We ran an estimate of Ce³⁺'s light (PBEsol ΔSCF and a learned potential's force constants, scaled to measurement) on TlSrVO4 [P212121] and found that its predicted energy of the 5d–4f luminescence of Ce³⁺ is 2.58 eV.